Calculated properties

r²SCAN predicts that Rb2Cd2SSe2 (space group C2/m, monoclinic) (remark: without LO-TO splitting) has a highest phonon wavenumber at q = 0 (without LO–TO splitting) of 338 cm⁻¹.
r²SCAN predicts that BaRuZn2Ga (space group P4/mmm, tetragonal) has a reflectivity at 450 nm of 34 %, a reflectivity at 550 nm of 36 %, a reflectivity at 633 nm of 33 % and a reflectivity at 650 nm of 33 %.
r²SCAN gives Sc2Rh5P2 (space group P4/mmm) an ε_1 at 633 nm of -8.3 and an imaginary relative permittivity (2nk) at 633 nm of 27.
r2SCAN+rVV10 gives YAgSnTe3 (space group Cmcm, orthorhombic) a main component V_zz of the EFG tensor at Ag of 2.59 ×10²¹ V/m², an asymmetry parameter of the electric field gradient at Ag of 0.26, a main component V_zz of the EFG tensor at Y of -2.37 ×10²¹ V/m², an asymmetry parameter of the electric field gradient at Y of 0.87, a main component V_zz of the EFG tensor at Sn of -4.55 ×10²¹ V/m² and an asymmetry parameter of the electric field gradient at Sn of 0.04.
r²SCAN gives a (100) slab of SmSF (space group P4/nmm, tetragonal) (SmSF termination above SmSF, from the bulk band edges) (remark: 4f levels left out) a surface electron affinity χ of 4.1 eV.
r2SCAN+rVV10 gives MgCl2·2H2O (space group C2/m, monoclinic) a ΔE_f of -1.5 eV atom⁻¹. Measurements on MgCl2·2H2O (C2/m) find a formation enthalpy of -1280 kJ/mol for MgH4(ClO)2 (298.15 K, solution calorimetry).
r2SCAN+rVV10 predicts that Zr3STe5 (space group P3m1, trigonal) (remark: without LO-TO splitting) has a highest phonon wavenumber at q = 0 (without LO–TO splitting) of 277 cm⁻¹.
r²SCAN predicts that GeIrTe (space group P21, monoclinic) has a V/N of 20 Å3/atom.
r²SCAN gives La2Pd4Ge3Bi (space group P-4m2, tetragonal) a density of states at the Fermi energy including spin-orbit interaction of 0.57 per eV per atom.
r²SCAN gives AcNpN3 (space group R-3c, rhombohedral) an electron DOS mass m_de of 0.97 m₀, a 300 K effective density of conduction-band states N_C of 2.4e+19 cm⁻³, a gap to the next-higher conduction band in the same spin channel of 0.02 eV, a hole effective mass m_h* of 1.0 m₀, a hole density-of-states effective mass of 1.7 m₀ and a valence-band effective DOS at room temperature of 5.3e+19 cm⁻³.
HSE06 gives TlYGeS4 (space group P21/m, monoclinic) a computed bandgap of 2.9 eV.
r²SCAN gives Sr2Ag5In4 (space group Fmmm, orthorhombic) a bare plasma frequency ω_pl of 3.60 eV, a root-mean-square Fermi velocity of 5.70 ×10⁵ m/s, a figure of merit ρ_0λ of 24.1 ×10⁻¹⁶ Ω m², a minimum unscreened plasma frequency of 3.36 eV, a ħω_p (max) of 3.78 eV and a ρ_0λ along the best axis of 22.6 ×10⁻¹⁶ Ω m².
r2SCAN+SOC predicts that Ba2SrCu3As3 (space group R32, rhombohedral) (ordered, space group R32, 67% unlike pairs) has an electronic DOS in a window of about ±0.4 eV centered on the Fermi energy of 0.226 states/eV per atom.
r2SCAN with spin-orbit coupling gives CaFe3NiP12 (space group R-3, rhombohedral) a signed inversion gap at the r2SCAN level (positive if normal, negative if inverted) of -0.24 eV.
r2SCAN+rVV10 predicts that Ag2HgSnSeS3 (space group Cm, monoclinic) has an elastic stiffness constant C44 of 18.4 GPa, an elastic stiffness constant C55 of 15.6 GPa, an elastic stiffness constant C66 of 6.0 GPa, an elastic stiffness constant C15 of 1.5 GPa, an elastic stiffness constant C25 of 2.5 GPa and an elastic stiffness constant C35 of 2.2 GPa.
r2SCAN+rVV10 gives ZnInGaTe2Se2 (space group C2, monoclinic) a main component V_zz of the EFG tensor at Te of -28.5 ×10²¹ V/m², an asymmetry parameter of the electric field gradient at Te of 0.48, a main component V_zz of the EFG tensor at Se of -19.6 ×10²¹ V/m² and an asymmetry parameter of the electric field gradient at Se of 0.39.